Computed values

Formula & Symmetry & System & Functional & Result & observed \\
\hline
cubic CdSe(100) on a tetragonal AlInAs2(001) [zincblende (100)] substrate, lattice match 4 & - & - & r2SCAN+rVV10 & shortest interatomic distance across the interface 2.50 Å & - \\
Li6SrCa6 & No. 71 & - & DFT-r2SCAN & electron–phonon coupling constant times mean square phonon energy in r2SCAN 67 meV²; logarithmic average phonon frequency ω_log in r2SCAN 12.9 meV & - \\
Mg2PdZnGa & No. 11 & - & DFT-r2SCAN & calculated band gap E_g 0.0 eV & - \\
FrKAuSb & No. 11 & - & DFT-HSE06 & calculated E_g (direct) 1.17 eV; calculated band gap in the presence of spin-orbit coupling 0.95 eV; calculated direct band gap with SOC 1.10 eV & - \\
NaSrBr2Cl & Cmcm & - & r2SCAN+rVV10 shifted to the HSE06 gap & refractive index at 589 nm for light polarized along a 1.80; b-axis refractive index at 589 nm 1.77; refractive index at 589 nm for light polarized along c 1.80 & - \\
NpSbTe & No. 129 & - & r2SCAN+rVV10 & ρ_calc 9.28 g/cm3 & - \\
Cs3Ta(O2)4 & No. 121 & - & DFT-r2SCAN & NLO coefficient d_powder 0.90 pm/V; largest second-harmonic generation d coefficient for all-parallel polarisations 1.23 pm/V; Miller's delta 0.167 pm/V & - \\
BiVO4 & No. 60 & - & r2SCAN+D3(BJ) & lowest optical phonon frequency at Γ (imaginary shown as negative) 25.42 cm⁻¹; mean electronic dielectric constant ε_∞ 5.726; isotropically averaged refractive index n(λ → ∞) 2.393 & refractive index = 2.5 (pucherite, at 589 nm, middle principal value) \\
Ag2Zn3Ga2 & No. 12 & - & DFT-r2SCAN & N_4d(E_F) of Ag in states/(eV·Ag atom) 0.060; N_3d(E_F) of Zn in states/(eV·Zn atom) 0.007; N_4s(E_F) of Ga in states/(eV·Ga atom) 0.096; N_4p(E_F) of Ga in states/(eV·Ga atom) 0.37 & - \\
AlB2-type MnB2 & - & - & vdW-DF2 & ΔH_f -0.2 eV per atom & formation enthalpy = -94.2 kJ/mol, or -0.325 eV/atom (298 K) \\
YMg2Zn9 & R-3m & - & DFT-r2SCAN & resistivity–mean free path product along the worst axis 17.9 ×10⁻¹⁶ Ω m² & - \\
MnP-type PtGe & No. 62 & (0 1 1) slab & RPBE & RPBE ΔE_ads(*C) 4.01 eV & - \\
CuAlCl4 & I-4 & - & PET-MAD-S 1.6 (machine-learned potential) & volume per atom 25 A^3/atom & CuAlCl4 (Pna21): volume = 25.06 Å³/atom (293 K, diffraction) \\
Nb3Al2C2 & No. 187 & - & DFT-r2SCAN & ρ_calc 5.78 g/cm3; energy relative to competing phases 168 meV atom⁻¹; atomization energy per atom 6.40 eV per atom; DOS at the Fermi level 0.41 per eV per atom & - \\
C18H16Cl2N4Pd & P-1 & at 0.5 GPa & DD-r2SCANH & calculated E_g (direct) 5.685 eV & - \\
Y2MnNi3As4 & No. 115 & - & DFT-r2SCAN & DOS(E_F) 0.37 per eV per atom & - \\